crystal & symmetry & case & method & remark & result & observed \\
\hline
Rh3PtP2 & P-4m2 & - & PBEsol with the coupling to phonons & - & Sommerfeld coefficient 3.46 mJ/(mol K²) & - \\
ScHfPt2In & P42/mnm & - & DFT (r2SCAN) & - & E_f -1.10 eV atom⁻¹ & - \\
In4GeO4 & #82 & - & DFT (r2SCAN) & - & E_f -1.11 eV atom⁻¹ & - \\
Li2Mg2In & #160 & wavelength: 300, thickness: 10 & DFT (PBEsol) & - & b* (yellowness/blueness) -2; metric chroma (C*) 3; solar absorptance of a flat surface 28 %; T_vis (daylight, 10 nm thick film) 15 %; width of the spectral range with hyperbolic behavior 0.00 eV; difference in %R between polarizations (λ = 300 nm) 3 points & - \\
hcp Cd & P63/mmc & at 4 GPa & DFT (PBEsol) & - & V/N 19.7 Å³ per atom & Cd (P63/mmc) at ambient pressure: volume = 21.59 Å³/atom (diffraction) \\
copper iron disulfide & #122 & - & r2SCAN, averaged at 300 K & - & direction-averaged hole mass 1.05 m_e & - \\
double perovskite Cs2CuSbBr6 & - & - & HSEsol & - & V/N 31.7 Å³ per atom & - \\
LuIn3 & #221 & - & optB86b-vdW & - & frequency of the lowest Γ-point optical mode (negative values denote imaginary frequencies) 86.97 cm-1 & - \\
Bi5SbTe9 & #8 & 2D form, 1 ML & DFT (LDA) & - & cleaving energy 0.29 J m⁻² & - \\
gallium(III) phosphate & #63 & - & DFT (PBE) & - & density 4.22 g/cm^3; energy relative to competing phases 78 meV atom⁻¹; crystal binding energy relative to isolated atoms 5.13 eV atom⁻¹ & GaPO4 (trigonal, P3121): density = 3.567 g/cm³ \\
PtSiS & Pbca & - & DFT (r2SCAN) & - & net magnetization 0.00 Bohr magnetons per atom & - \\
N-phase sodium metaniobate & - & - & PET-OMAD-S (machine-learned potential) & - & Voigt–Reuss–Hill shear modulus 52.55 GPa; E_Hill 136.2 GPa; elastic constant C11 203.9 GPa; elastic constant C12 72.74 GPa; elastic constant C13 64.25 GPa; elastic constant C33 190.1 GPa & - \\
Ca2BiNbO6 & #38 & - & HSE06@PBE & - & theoretical band-gap energy 4.34 eV & - \\
L12 LuGa3 & - & (111) facet, 4.8 Å thick & DFT (LDA) & doubtful & D(E) averaged from about 0.2 eV below to about 0.2 eV above E_F 0.601 states/eV per atom & - \\
CsNbTe3 & Pnna & - & r2SCAN+rVV10 & - & theoretical band-gap energy 0.00 eV & - \\
YAlBr6 & R3 & start: r²SCAN & GW (G₀W₀@r2SCAN) & - & theoretical band-gap energy 6.08 eV & - \\
CrPSe3 & #148 & - & r2SCAN+rVV10 & - & maximum local magnetic moment 2.92 Bohr magnetons; saturation magnetisation μ_0M_s 0.31 T; Fermi-level spin polarization magnitude 38 %; min(E_non-FM) − E_FM 5 meV per magnetic atom & CrPSe3 (C2/m): ordered moment = 3.2 μB (for Cr, 25 K, neutron powder diffraction) \\
TiWMoC2 & #160 & - & PET-MAD-S 1.6 (machine-learned potential) & - & E_f -0.32 eV atom⁻¹ & - \\
SnGeO4 & Cmmm & neutral Sn vacancy, 24-atom cell, from the pure elements & DFT (PBEsol) & - & E_f 11.26 eV & - \\
K2MgCl4 & #139 & - & hybrid DFT (HSE06) & - & theoretical band-gap energy 6.27 eV & - \\
Zr3O4S2 & I4/mmm & - & DFT (PBE) & - & theoretical band-gap energy 1.57 eV & - \\
RbCuHgF6 & #66 & - & DFT (r2SCAN) & - & density 5.31 g/cm^3; energy relative to competing phases 51 meV atom⁻¹; crystal binding energy relative to isolated atoms 3.12 eV atom⁻¹ & - \\
Sr2ZnP2 & #139 & - & DFT (PBEsol) & - & harmonic mean of the directional hole effective masses 0.397 m_e; elastic constant C11 78.73 GPa; elastic constant C12 30.25 GPa; elastic constant C13 7.34 GPa; elastic constant C33 95.88 GPa & - \\
TiO2 & Pnma & - & Buckingham (force field) & doubtful: it relaxed to a cell whose proportions differ from the given one's by over 8% & V/N 17.2 Å³ per atom & TiO2 (P42/mnm): volume = 10.39 Å³/atom (300 K, diffraction) \\
cubic BAs & F-43m & - & DFT (r2SCAN) & - & static k value 9.4 & - \\
PaO(IO4) & #33 & - & PBEsol, of the electrons alone, at long wavelengths & - & refr. index 2.472; birefringence δ 0.185 & - \\
Hg2Mo2O7 & P-1 & - & r2SCAN with independent particles and HSE06's gap, at long wavelengths & - & IPA birefringence Δn(0) in the static limit 0.341; independent-particle refractive index in the long-wavelength limit 2.16 & - \\
Ca2Ga2O5 & #46 & - & hybrid DFT (HSE06) & - & theoretical minimum direct band gap 4.02 eV & - \\
NiAs-type chromium monoantimonide & - & (10-10) facet, 6.8 Å thick & DFT (PBEsol) & - & D(E) averaged from about 0.2 eV below to about 0.2 eV above E_F 0.582 states/eV per atom; electron spin polarization in an energy window around E_F 48.72 %; maximum site-projected spin moment 2.965 Bohr magnetons & - \\
CrB-type calcium monosilicide & #63 & biaxially strained by +1.6% in the (001) plane & PET-OMAD-S (machine-learned potential) & - & frequency of the lowest Γ-point optical mode (negative values denote imaginary frequencies) 148.9 cm-1 & - \\
Mg3ScO3N & P4/mmm & - & a calculation of effective masses (r2SCAN on HSE06's structure, without spin-orbit coupling) & - & direction-averaged hole mass 0.37 m_e; m*_DOS,e 0.94 m_e; minimum directional electron effective mass 0.19 m_e; energy separation to the next conduction band at the CBM 1.97 eV; m*_DOS,h 1.74 m_e; lowest hole effective mass in any crystal direction 0.24 m_e & - \\
CaMgZn & #62 & - & DFT (PBEsol) & - & net magnetization 0.00 Bohr magnetons per atom & - \\